Computed values

r2SCAN run on cubic lithium oxide (Li2O) in No. 225, at 600 K finished: median free path (heat carriers) = 3.6 nm, median speed (heat carriers) = 5.6 km/s, median lifetime (heat carriers) = 0.64 ps
PBEsol run on rhombohedral Be2SiO4 in No. 148 finished: theoretical band gap = 5.81 eV [experimental value: band gap = 8.5 eV (single crystal, 300 K, estimate from VUV reflection and luminescence excitation spectra)]
r²SCAN + SOC run on V6GaAs in Pm-3 finished: orbital moments (spins along a, V) = -0.003 μB
r²SCAN+rVV10 shifted to the HSE06 gap run on Cu2CdSiTe2Se2 in Fmm2 finished: refractive index at long wavelengths = 2.97, electronic permittivity = 8.80, refractive index at 589 nm = 3.31, birefringence at long wavelengths = 0.123, birefringence at 589 nm = 0.149, onset of direct absorption at 1 per μm = 1.31 eV
HSE06 run on WMo2Cr in P4mm, (110) surface, 6.5 Å film finished: theoretical band gap = 0.00 eV
r²SCAN+U run on orthorhombic MnCr2AsO8 in No. 65 finished: plasma frequency = 1.30 eV, rms Fermi velocity = 1.86 ×10⁵ m/s, resistivity times mean free path = 58.2 ×10⁻¹⁶ Ω m², lowest plasma frequency = 0.83 eV, highest plasma frequency = 1.50 eV, resistivity times mean free path along best axis = 42.6 ×10⁻¹⁶ Ω m²
r²SCAN+U run on quadruple perovskite DyCu3Fe4O12 in Im-3 finished: mean phonon frequency (Dy) = 90 cm-1, mean phonon frequency (Cu) = 270 cm-1, mean phonon frequency (Fe) = 254 cm-1, mean phonon frequency (O) = 443 cm-1
r²SCAN+rVV10 run on glassy (SnO2)0.74(HfO2)0.26 (remark: a learned potential made the glass) finished: density = 7.32 g/cm³
HSE06 run on orthorhombic NbNi2 intermetallic in No. 63, +1.6% biaxial strain in the (001) plane finished: lowest optical phonon at the zone centre (negative if imaginary) = 25.63 cm⁻¹
r2SCAN run on orthorhombic LuCu4Al intermetallic in No. 65 finished: states at the Fermi level = 0.45 per eV per atom
r2SCAN run on SrLaPd2As2 in P-3m1 finished: quadrupole coupling size (La) = 4.78 MHz, highest NQR line (La) = 1.02 MHz, field gradient Vzz (As) = -10.2 ×10²¹ V/m², field gradient's asymmetry (As) = 0.00, quadrupole coupling size (As) = 76.5 MHz, highest NQR line (As) = 38.2 MHz
r2SCAN run on hexagonal scandium indium oxide (ScInO3) in No. 194 finished: mean electron mass = 0.32 electron masses
r2SCAN run on La2TeF4 in R-3m finished: rms displacement along one axis at 298 K (La) = 0.078 Å, rms displacement along one axis at 298 K (Te) = 0.089 Å, rms displacement along one axis at 298 K (F) = 0.106 Å
r²SCAN shifted to the HSE06 gap run on rhombohedral bismuth scandium indium oxide (BiScIn2O6) in No. 146 finished: onset of direct absorption at 1 per μm = 3.96 eV, theoretical onset above band gap = 0.15 eV, onset of direct absorption at 10 per μm = 4.10 eV, direct absorption at 589 nm = 0.00 per μm, efficiency of an ideal solar cell 0.5 μm thick by direct absorption = 0.0 %
r2SCAN run on orthorhombic LaZnAl intermetallic in No. 46 finished: electrons per atom (filled shells, La 5d) = 2.5, band centre from the Fermi level (filled shells, La 5d) = -2.08 eV, electrons per atom (filled shells, La 4f) = 0.2, band centre from the Fermi level (filled shells, La 4f) = -1.40 eV, electrons per atom (filled shells, Zn 3d) = 9.9, band centre from the Fermi level (filled shells, Zn 3d) = -7.34 eV
r2SCAN run on monoclinic cesium sodium iridium oxide (Cs2Na2IrO4) in No. 12 finished: elastic constant (C44) = 6.1 GPa, elastic constant (C55) = 23.8 GPa, elastic constant (C66) = 5.2 GPa, elastic constant (C15) = 6.8 GPa, elastic constant (C25) = -4.4 GPa, elastic constant (C35) = -0.6 GPa
r²SCAN + SOC run on rhombohedral strontium titanium oxide (SrTiO3) in No. 167, n-type carriers finished: Seebeck coefficient at 300 K (doping 1e+18 per cm³) = -610 μV/K, Seebeck coefficient at 300 K (doping 1e+19 per cm³) = -413 μV/K, Seebeck coefficient at 300 K (doping 1e+20 per cm³) = -226 μV/K, Seebeck coefficient at 300 K (doping 1e+21 per cm³) = -83 μV/K
HSE06 run on La7MnCl12 in R-3 finished: sizes of the largest moments within atomic spheres (Mn) = 1.04 μB, sizes of the largest moments within atomic spheres (La) = 0.15 μB
r2SCAN run on rhombohedral Sn4As7N in No. 146 (remark: without LO-TO splitting) finished: top optical phonon = 460 cm⁻¹
r²SCAN + SOC run on orthorhombic yttrium copper hafnium sulfide (YCuHfS4) in No. 74, free holes (remark: The undoped crystal's own electrons and holes change the coefficient by 10 μV/K or more up to 10¹⁹ per cm³ at 600 K and up to 10²⁰ at 900 K, and the second set's often at heavier doping and lower temperature too. Those values, of which some even have their sign reversed, hang on the gap, and on giving electrons and holes the same relaxation time. r2SCAN usually makes a gap too narrow. HSE06 gives these bands a gap of 0.99 eV) finished: highest power factor over relaxation time (with a coefficient of at least 100 microvolt per K, 300 K) = 4.8 ×10¹⁰ W/(m K² s)
r²SCAN with HSE06 band edges run on tetragonal KNaNdTaO5 in No. 129, nitrogen incorporated on the oxygen sublattice (NO), site 2c at 0.25 0.25 0.97 (remark: 4f levels left out) finished: transition level above valence band (0/-1) = 1.91 eV, transition level below conduction band (0/-1) = 3.07 eV
HSE06 run on trigonal strontium manganese iodide (Sr2MnI6) in No. 162 finished: net moment = 0.56 μB per atom
MS-B86bl run on orthorhombic WRuCoNi intermetallic in No. 47 finished: net moment = 0.25 μB per atom
r2SCAN run on monoclinic La3Rh2Zn4 intermetallic in No. 12 finished: permittivity at 633 nm (ε1) = -4.0, permittivity at 633 nm (ε2) = 14
HSE06 run on rhombohedral calcium bismuth manganese oxide (CaBi2MnO6) in No. 146 finished: theoretical band gap = 2.84 eV
r²SCAN+rVV10 run on monoclinic sodium barium tantalum selenide (NaBaTaSe4) in No. 11 finished: theoretical least direct gap = 2.13 eV, theoretical band gap with spin-orbit coupling = 2.07 eV
r2SCAN run on NaCl-type LuTe finished: shear modulus = 21 GPa, Young's modulus = 59 GPa
r2SCAN run on monoclinic Y3PO3 in No. 12 finished: electronic permittivity = 6.32, ionic permittivity = 18.8, refractive index = 2.51, birefringence = 0.453, reflectance below the gap = 0.186, electronic polarisability = 18.3 Å³ per formula unit
r²SCAN+rVV10 run on tetragonal Ba4Sb2O(001) on a hexagonal ZnO(10-10) substrate finished: work of separation = 1.54 J/m², shortest distance across = 2.44 Å, interface dipole = -1.31 eV
SCAN run on cubic MgScCuZn intermetallic in No. 216 finished: volume = 16.5 Å³ per atom
r²SCAN+rVV10 with HSE06 band edges run on cubic CrN(100)/cubic CdS(100) heterointerface finished: valence offset (film less substrate) = 1.24 eV, conduction offset (film less substrate) = 0.753 eV
LDA run on hexagonal Hf2NS in No. 194 finished: density of states within about 0.2 eV of the Fermi level = 0.387 states/eV per atom